First-principles data

Task: estimate the PBEsol+DMFT at 600 K with a fixed double counting, paramagnetic result for V₃Cr₂ (I4/mmm).
Answer: DMFT bandgap Eg in the PM phase 0.0 eV, DMFT mass enhancement 1/Z 1.27, electronic specific heat coefficient γ per formula unit from dynamical mean-field theory 19.5 mJ/(mol K²), largest unscreened (instantaneous) local moment along one axis within DMFT 1.98 Bohr magnetons and largest long-lived local moment of the paramagnet along a single axis from dynamical mean-field theory 0.29 Bohr magnetons

Q: What does PBEsol+DMFT at 600 K with a fixed double counting, paramagnetic give for Mn₂Pd₃ (I4/mmm)?
A: The DMFT bandgap Eg in the PM phase is 0.0 eV, the largest unscreened (instantaneous) local moment along one axis within DMFT is 4.09 Bohr magnetons and the largest long-lived local moment of the paramagnet along a single axis from dynamical mean-field theory is 4.00 Bohr magnetons.

Experimentally, CoSe2 (Pa-3) has a band gap of 0 eV (a metal, no gap).
Task: estimate the r2SCAN+DMFT at 600 K with a fixed double counting, paramagnetic result for orthorhombic CoSe₂ (Pnnm) (double counting: fixed, bands: r2scan, kelvin: 600).
Answer: DMFT bandgap Eg in the PM phase 0.0 eV, largest long-lived local moment of the paramagnet along a single axis from dynamical mean-field theory 0.69 Bohr magnetons and largest unscreened (instantaneous) local moment along one axis within DMFT 1.47 Bohr magnetons

Q: What does PBEsol+DMFT at 600 K with a fixed double counting, paramagnetic give for CuV₂Se₄ (Fd3̄m) (double counting: fixed, kelvin: 600)?
A: The DMFT bandgap Eg in the PM phase is 0.0 eV, the DMFT mass enhancement 1/Z is 3.00, the electronic specific heat coefficient γ per formula unit from dynamical mean-field theory is 48.2 mJ/(mol K²), the largest long-lived local moment of the paramagnet along a single axis from dynamical mean-field theory is 1.70 Bohr magnetons and the largest unscreened (instantaneous) local moment along one axis within DMFT is 2.32 Bohr magnetons.

Q: What does PBEsol+DMFT at 600 K with a fixed double counting, paramagnetic give for Nb₂VTeSe₈ (P2₁/m) (double counting: fixed, bands: pbesol, kelvin: 600)?
A: The DMFT bandgap Eg in the PM phase is 0.0 eV, the DMFT mass enhancement 1/Z is 2.07, the electronic specific heat coefficient γ per formula unit from dynamical mean-field theory is 26.9 mJ/(mol K²), the largest long-lived local moment of the paramagnet along a single axis from dynamical mean-field theory is 1.07 Bohr magnetons and the largest unscreened (instantaneous) local moment along one axis within DMFT is 2.00 Bohr magnetons.

Task: estimate the r2SCAN+DMFT at 600 K with a fixed double counting, paramagnetic result for ZrTiMnFe₃ (R3m) (double counting: fixed, bands: r2scan, kelvin: 600).
Answer: DMFT bandgap Eg in the PM phase 0.0 eV, largest long-lived local moment of the paramagnet along a single axis from dynamical mean-field theory 1.04 Bohr magnetons and largest unscreened (instantaneous) local moment along one axis within DMFT 2.30 Bohr magnetons

Q: What does r2SCAN+DMFT at 600 K with a fixed double counting, paramagnetic give for LaCoAs2 (P4/nmm)?
A: The DMFT bandgap Eg in the PM phase is 0.0 eV, the instantaneous local moment from dynamical mean-field theory is 1.49 Bohr magnetons and the long-lived local magnetic moment (DMFT) is 0.46 Bohr magnetons.

Q: What does r2SCAN+DMFT at 600 K with a fixed double counting, paramagnetic give for Na₂Ti₅Se₈ (Cm) (double counting: fixed, bands: r2scan, kelvin: 600)?
A: The DMFT bandgap Eg in the PM phase is 0.0 eV, the largest long-lived local moment of the paramagnet along a single axis from dynamical mean-field theory is 1.39 Bohr magnetons and the largest unscreened (instantaneous) local moment along one axis within DMFT is 1.86 Bohr magnetons.

Q: What does PBEsol+DMFT at 600 K with a fixed double counting, paramagnetic give for LaVGe₃ (P6₃/mmc)?
A: The DMFT bandgap Eg in the PM phase is 0.0 eV, the DMFT mass enhancement 1/Z is 1.47, the electronic specific heat coefficient γ per formula unit from dynamical mean-field theory is 10.2 mJ/(mol K²), the largest unscreened (instantaneous) local moment along one axis within DMFT is 2.02 Bohr magnetons and the largest long-lived local moment of the paramagnet along a single axis from dynamical mean-field theory is 0.64 Bohr magnetons.

Task: estimate the r2SCAN+DMFT at 600 K with a fixed double counting, paramagnetic result for Ca₂NiCoN₂ (Pmmm) (double counting: fixed, bands: r2scan, kelvin: 600).
Answer: DMFT bandgap Eg in the PM phase 0.0 eV and largest long-lived local moment of the paramagnet along a single axis from dynamical mean-field theory 1.00 Bohr magnetons

Q: What does PBEsol+DMFT at 600 K with a fixed double counting, paramagnetic give for Co2Pd3 (P4132) (double counting: fixed, bands: pbesol, kelvin: 600)?
A: The DMFT bandgap Eg in the PM phase is 0.0 eV, the DMFT mass enhancement 1/Z is 3.64, the electronic specific heat coefficient γ per formula unit from dynamical mean-field theory is 142.2 mJ/(mol K²), the largest long-lived local moment of the paramagnet along a single axis from dynamical mean-field theory is 1.63 Bohr magnetons and the largest unscreened (instantaneous) local moment along one axis within DMFT is 1.93 Bohr magnetons.

Task: estimate the PBEsol+DMFT at 600 K with a fixed double counting, paramagnetic result for Mn5GeB2 (I4/mcm).
Answer: DMFT bandgap Eg in the PM phase 0.0 eV, largest unscreened (instantaneous) local moment along one axis within DMFT 2.51 Bohr magnetons and long-lived local magnetic moment (DMFT) 1.66 Bohr magnetons

Q: What does r2SCAN+DMFT at 600 K with a fixed double counting, paramagnetic give for Zr2MoMn2Fe (Cmcm) (double counting: fixed, bands: r2scan, kelvin: 600)?
A: The DMFT bandgap Eg in the PM phase is 0.0 eV, the largest long-lived local moment of the paramagnet along a single axis from dynamical mean-field theory is 1.24 Bohr magnetons and the largest unscreened (instantaneous) local moment along one axis within DMFT is 2.40 Bohr magnetons.

Task: estimate the PBEsol+DMFT at 600 K with a fixed double counting, paramagnetic result for Fe₃Ni (Cmmm).
Answer: DMFT bandgap Eg in the PM phase 0.0 eV, largest unscreened (instantaneous) local moment along one axis within DMFT 2.47 Bohr magnetons and long-lived local magnetic moment (DMFT) 2.01 Bohr magnetons

Task: estimate the PBEsol+DMFT at 300 K with a fixed double counting, paramagnetic result for Ti11CrGa6 (P-62m) (double counting: fixed, bands: pbesol, kelvin: 300).
Answer: DMFT bandgap Eg in the PM phase 0.0 eV, DMFT mass enhancement 1/Z 1.38, electronic specific heat coefficient γ per formula unit from dynamical mean-field theory 75.2 mJ/(mol K²), largest long-lived local moment of the paramagnet along a single axis from dynamical mean-field theory 0.87 Bohr magnetons and largest unscreened (instantaneous) local moment along one axis within DMFT 2.60 Bohr magnetons

Task: estimate the r2SCAN+DMFT at 600 K with a fixed double counting, paramagnetic result for HoFe₅Al₇ (Imm2) (remark: 4f levels left out; 4f moments left out).
Answer: DMFT bandgap Eg in the PM phase 0.0 eV, instantaneous local moment from dynamical mean-field theory 2.131 Bohr magnetons and long-lived local magnetic moment (DMFT) 1.43 Bohr magnetons

Task: estimate the r2SCAN+DMFT at 600 K with a fixed double counting, paramagnetic result for Hf₆CrMn₃Ga₂N₂ (Imma).
Answer: DMFT bandgap Eg in the PM phase 0.0 eV and instantaneous local moment from dynamical mean-field theory 2.6 Bohr magnetons

Task: estimate the r2SCAN+DMFT at 600 K, paramagnetic result for Mg₅Nb₃O₁₂ (R3c) (double counting: following, bands: r2scan, kelvin: 600).
Answer: DMFT bandgap Eg in the PM phase 0.0 eV, DMFT mass enhancement 1/Z 1.35, electronic specific heat coefficient γ per formula unit from dynamical mean-field theory 29.9 mJ/(mol K²), largest long-lived local moment of the paramagnet along a single axis from dynamical mean-field theory 0.28 Bohr magnetons and largest unscreened (instantaneous) local moment along one axis within DMFT 1.38 Bohr magnetons